| crystal | space group | case | functional | remark | formation energy from the elements [eV/atom] | observed |
|---|---|---|---|---|---|---|
| ordered MgSe₀.₅Te₀.₅ | #123 | - | vdW-DF2 | - | -1.0 | - |
| Sn₂InAlBa₄As₂ | #6 | - | GGA-PBEsol | - | -0.7 | - |
| U2O(PO4)2 | Cmce | - | r²SCAN+U | - | -3.1 | - |
| zircon-type LuPO₄ | #141 | - | r²SCAN | - | -3.3 | formation enthalpy -1956 kJ/mol (powder, 298.15 K, oxide-melt solution calorimetry) |
| TaFe2Ni2Zn | Imm2 | 1 + 1 superlattice | GGA-PBEsol | - | -0.1 | - |
| PuCuTlS₃ | #63 | - | r²SCAN | - | -1.2 | - |
| ZrMnNiAl5 | I4mm | - | r²SCAN | - | -0.5 | - |
| GaZr₄Ge | #97 | - | r²SCAN | - | -0.7 | - |
| PdMo | #221 | - | r²SCAN | - | 0.5 | - |
| AlRu₅Ge₄ | #123 | - | r²SCAN | - | -0.3 | - |
| V2MnIn5 | P4/mbm | - | r²SCAN | - | 0.0 | - |
| Al₄ScY | #216 | - | PET-OMat-S (machine-learned potential) | - | -0.5 | - |
| V₂O₅ | #55 | - | r²SCAN | - | -2.4 | V2O5 (Pmmn): formation enthalpy -373 kcal/mol (298 K) |
| HfAu5 | Cmmm | - | r²SCAN+rVV10 | doubtful: it includes the strain energy of another functional's geometry | -0.3 | - |
| 6H-SiC | P63mc | started as P63mc | r²SCAN-L | - | -0.3 | formation enthalpy -0.338 eV/atom (6H, 298 K) |
| BeAgPO₄ | #82 | - | r²SCAN | - | -2.1 | - |
| MnSeF | #156 | - | LDA | doubtful: it includes the strain energy of another functional's geometry | -1.1 | - |
| PrO₃H₃ | #176 | - | r²SCAN | - | -2.1 | formation enthalpy -1419 kJ/mol (298 K) |
| Ni3Pd3Si2B | P-62m | - | r²SCAN | - | -0.4 | - |
| 1T-PtS2 | P-3m1 | - | r²SCAN+D4 | - | -0.5 | formation enthalpy -26.4 kcal/mol, or -0.382 eV/atom (298 K) |
| SnVRh₂ | #139 | - | revPBE+D3 | - | -0.5 | - |
| Tb₂O₂Te | #139 | - | GGA-PBEsol | - | -3.0 | - |
| Al₂Cu₂PdIrTi₂ | #115 | - | r²SCAN | - | -0.6 | - |
| Ti₃MgO₄ | #162 | - | r²SCAN+U | - | -2.7 | - |